rock salt calcia [Fm-3m, cubic] by DFT (PBEsol) => computed minimum direct energy gap 3.922 eV; vs measured: smallest direct gap = 7.08 eV (assigned to Γ though others put the least direct gap at X, at an unstated temperature)
TiGe2O6 [C2], (001) surface, 17.3 Å film by DFT (PBEsol) => computed minimum direct energy gap 4.001 eV
Sc3GaN4 [R-3m, rhombohedral] by DFT-LDA => computed minimum direct energy gap 1.463 eV
KS3Br [R3m, rhombohedral] by HSE06@PBE => computed minimum direct energy gap 2.976 eV
In2Ga3Al3N8 [Pm], -2% biaxial strain in the (001) plane by r2SCAN meta-GGA => computed minimum direct energy gap 1.362 eV
Mg3CdN2I2 [Cmm2], +2.4% uniaxial strain along [010], other dimensions held by HSE06@PBE (remark: doubtful: the step to a band edge, which was taken from another method's bands, may not hold here) => computed minimum direct energy gap 1.658 eV
2H-SiGe by HSE06 hybrid DFT => computed minimum direct energy gap 1.140 eV
Al2AsSb [P3m1, trigonal], +2% biaxial strain in the (0001) plane by HSE06@PBE => computed minimum direct energy gap 0.752 eV
antifluorite dilithium selenide [Fm-3m, cubic], +2% uniaxial strain along [111] by GLLB-SC => computed minimum direct energy gap 5.758 eV
InSc7N8 [C2/m, monoclinic], +0.5% biaxial strain in the (010) plane by DFT (PBEsol) => computed minimum direct energy gap 0.361 eV
normal spinel magnesium orthostannate by HSE06@PBE => computed minimum direct energy gap 3.709 eV
TiSi2C3 [I-4m2] by HSE06 hybrid DFT => computed minimum direct energy gap 1.702 eV
AlScYN3 [P3m1, trigonal], -3% biaxial strain in the (0001) plane by r2SCAN meta-GGA => computed minimum direct energy gap 1.827 eV
α-aluminium hydride, -0.75% biaxial strain in the (10-10) plane by HSE06@PBE => computed minimum direct energy gap 3.930 eV; vs measured: unstrained AlH3 (R-3c): optical gap = 3.72 eV (powder, UV-vis diffuse reflectance absorption edge)
CdMgS2 [P-4m2, tetragonal], +3% biaxial strain in the (001) plane, other dimensions held by GW (G0W0 from PBE) => computed minimum direct energy gap 3.118 eV
Li2NaAs [Fm-3m] by SCAN => computed minimum direct energy gap 2.347 eV
ScInN2 [P-4m2, tetragonal], on the lattice of InGaN2 by PBE0 => computed minimum direct energy gap 4.165 eV
cubic perovskite caesium calcium fluoride by GW (G0W0 from PBE) => computed minimum direct energy gap 10.53 eV
Sc2Ge2Te5 [P-3m1, trigonal] by PBEsol0 => computed minimum direct energy gap 1.703 eV
alpha-AlF3 [R-3c], on the lattice of GaF3 by GLLB-SC => computed minimum direct energy gap 12.98 eV; vs measured: unstrained AlF3 (R-3c): band gap = 11.0 eV (approximate value)
H2CdTiO4 [Pm, monoclinic] by r2SCAN meta-GGA => computed minimum direct energy gap 2.980 eV
MgGeS3 [R-3, rhombohedral] by DFT-LDA => computed minimum direct energy gap 0.961 eV
wurtzite indium monophosphide [P6_3mc, hexagonal] by HSE06@PBE => computed minimum direct energy gap 1.397 eV; vs measured: InP (P63mc): band gap = 1.42 eV (nanostructure, 300 K, photoluminescence)
TiSiC2 [P3m1, trigonal] by B3LYP => computed minimum direct energy gap 2.128 eV